When NaCl-type CsF is calculated with DFT (LDA), the cell volume per atom is 24.7 A^3/atom. Measurements on it find a volume of 27.11 Å³/atom (diffraction).
We ran DFT (PBEsol) on TaNbCN in Pmm2, orthorhombic and found that its cell volume per atom is 10.9 A^3/atom.
When a nanosheet of GeSb2STe3 in R3m, rhombohedral (2 layers thick) is calculated with DFT (LDA), the cleavage energy is 0.32 J/m².
We ran DFT (r2SCAN) on SrCu3Si (strontium copper silicide) in P4/nmm, tetragonal and found that its solar-weighted absorptance of a planar surface is 39 %, its Q_LSP (−ε′/ε″) at 555 nm is 0.47, its R at 555 nm is 60 %, its visible light transmittance of a film 10 nm thick is 31 %, its polarization contrast in reflectance at 555 nm is 19 points and its plasma frequency anisotropy ω_p,mid/ω_p,max along the principal axes is 0.75.
When SrCu2Cl6 (strontium copper chloride) in P-1, triclinic is calculated with r2SCAN+rVV10, the cell volume per atom is 25.1 A^3/atom.
We ran DFT (r2SCAN) on ScAlN2 (scandium aluminum nitride) in P3m1, trigonal (lattice fixed to that of GaAlN2) (remark: without LO-TO splitting) and found that its highest optical phonon frequency at Γ is 801 cm-1.
We ran DFT (r2SCAN) on intermetallic LiCaYIr3 in R3m, rhombohedral (remark: the magnetic order is undecided) and found that its total magnetic moment per atom is 0.14 μB/atom.
When intermetallic ZrTiAl4 in P63mc, hexagonal is calculated with DFT (r2SCAN), the total magnetic moment per atom is 0.00 μB/atom.
When intermetallic K2NaBi in P63/mmc, hexagonal is calculated with r2SCAN+rVV10, the density ρ is 3.33 g/cm³, the energy above the lowest-energy combination of other phases is -10 meV/atom and the cohesion energy is 1.91 eV per atom.
When Th3Pt4Sb4 (thorium platinum antimonide) in I-42m, tetragonal is calculated with r2SCAN+rVV10 with independent particles and r2SCAN+rVV10's gap, where absorption reaches 1 per μm (remark: by direct transitions alone, 0.32 eV above the indirect gap), the E(α = 1 μm⁻¹) is 0.84 eV.
We ran DFT (r2SCAN) on Pt3P2 (platinum phosphide) in Pccn, orthorhombic and found that its total magnetic moment per atom is 0.00 μB/atom.
When a neutral vacancy on the Zr sublattice (VZr) in ZrSeTe in P3m1, trigonal (27-atom host supercell, chemical potentials taken from the elemental phases) is calculated with rev-vdW-DF2 (remark: doubtful: it includes the strain energy of another functional's geometry), the formation enthalpy is 4.84 eV.